r2SCAN gives LaNiC2 (Cc) an energy above hull of 15 meV/atom, a cohesive energy of 6.28 eV/atom, a states at Fermi level of 0.41 per eV per atom, an unenhanced Sommerfeld coefficient of 3.84 mJ/(mol K²) and a density of 6.69 g/cm³. When LaNiC2 (Amm2) is measured, the Sommerfeld coefficient is 7.72 mJ/(mol K²) (from 3.5 to 20 K, from the heat capacity, on a polycrystal).
r2SCAN predicts that CoNi4 (R-3m) has an isochoric heat capacity (50 K) of 17.0 J/(mol K), an isochoric heat capacity (100 K) of 63.5 J/(mol K), an isochoric heat capacity (200 K) of 103.5 J/(mol K), an isochoric heat capacity (298 K) of 114.5 J/(mol K), an isochoric heat capacity (600 K) of 122.0 J/(mol K) and an isochoric heat capacity (1000 K) of 123.5 J/(mol K).
PBEsol+DMFT predicts that LaRhP (P6_3/mmc) has an electronic heat capacity coefficient γ of 5.571 mJ/(mol K²).
r2SCAN, harmonic, at constant volume predicts that Zr2ZnN (Cmcm) has a harmonic heat capacity at 298 K by r2SCAN of 86.8 J/(mol K).
r2SCAN predicts that FeIr2Zn (C2/m) has an energy above hull of 87 meV/atom, a cohesive energy of 5.25 eV/atom, a states at Fermi level of 0.54 per eV per atom, an unenhanced Sommerfeld coefficient of 5.04 mJ/(mol K²), a density of 15.34 g/cm³ and a formation energy with spin-orbit coupling of -0.154 eV/atom.
r2SCAN+rVV10 predicts that a-Si$_{67}$C$_{13}$H$_{20}$ (ρ = 2.402 g/cm³) (remark: a learned potential made the glass; the alloy has partly unmixed) has a vibrational entropy at 300 K of 1.88 k_B per atom and a zero-point energy of 111 meV/atom.
r2SCAN gives MgSO4 (Pnma) an isochoric heat capacity (50 K) of 11.4 J/(mol K), an isochoric heat capacity (100 K) of 36.6 J/(mol K), an isochoric heat capacity (200 K) of 72.6 J/(mol K), an isochoric heat capacity (298 K) of 94.2 J/(mol K), an isochoric heat capacity (600 K) of 127.2 J/(mol K) and an isochoric heat capacity (1000 K) of 140.4 J/(mol K). As measured, MgSO4 (phase not stated) has a heat capacity of 96.5 J/(mol K) (298 K).
r2SCAN predicts that VMn2Fe5 (I4/mmm) has an energy above hull of 125 meV/atom, a cohesive energy of 4.26 eV/atom, a states at Fermi level of 0.71 per eV per atom, an unenhanced Sommerfeld coefficient of 13.44 mJ/(mol K²) and a density of 7.39 g/cm³.
r2SCAN gives MnCoB2 (Amm2) an energy above hull of 64 meV/atom, a cohesive energy of 5.40 eV/atom, a states at Fermi level of 0.40 per eV per atom, an unenhanced Sommerfeld coefficient of 3.76 mJ/(mol K²) and a density of 6.82 g/cm³.
r2SCAN gives La5AgIn4 (P4/mmm) an energy above hull of 20 meV/atom, a cohesive energy of 3.78 eV/atom, a states at Fermi level of 0.60 per eV per atom, an unenhanced Sommerfeld coefficient of 14.1 mJ/(mol K²) and a density of 6.92 g/cm³.
r2SCAN predicts that SrMg2Au4Al (R-3m) has an energy above hull of 87 meV/atom, a cohesive energy of 3.41 eV/atom, a states at Fermi level of 0.40 per eV per atom, an unenhanced Sommerfeld coefficient of 7.52 mJ/(mol K²), a density of 9.54 g/cm³ and a formation energy with spin-orbit coupling of -0.605 eV/atom.
r2SCAN+rVV10 predicts that amorphous Zr72Ta28 oxide (remark: a learned potential made the glass) has a vibrational entropy at 300 K of 2.30 k_B per atom and a zero-point energy of 69.5 meV/atom.
PET-OMAD-S (machine-learned potential) gives SiC (Pnnm) a lowest optical phonon at the zone centre (negative if imaginary) of 184.9 cm⁻¹, a mean linear thermal expansion coefficient at 300 K of 3.000 10⁻⁶/K, a mean Grüneisen parameter at 300 K of 0.798, a heat capacity at constant pressure at 300 K of 28.78 J/(mol K) and an entropy at 298.15 K of 18.876 J/(mol K). As measured, SiC (phase not stated) has a linear thermal expansion coefficient of 4.8 10⁻⁶/K, a Grüneisen parameter of 0.76 (high-temperature value, thermal expansion) and a heat capacity of 26.8 J/(mol K) (298 K). As measured, SiC (α, P63mc) has a standard entropy of 16.6 J/(mol K) (298 K).
r2SCAN gives Ti3FeAl3Ge2 (P-62m) an energy above hull of 79 meV/atom, a cohesive energy of 4.60 eV/atom, a states at Fermi level of 0.47 per eV per atom, an unenhanced Sommerfeld coefficient of 9.90 mJ/(mol K²) and a density of 5.17 g/cm³.
PBEsol+DMFT gives Cu2CoAl4 (P4/mmm) an electronic heat capacity coefficient γ of 8.946 mJ/(mol K²).
r2SCAN gives AuGa2 with Ni on 2 of 7 Au sites and Zn on 3 of 14 Ga sites a volume change on forming from the elements of 0.720 %, a heat of formation of -0.250 eV/atom and an energy above competing phases of 0.015 eV/atom.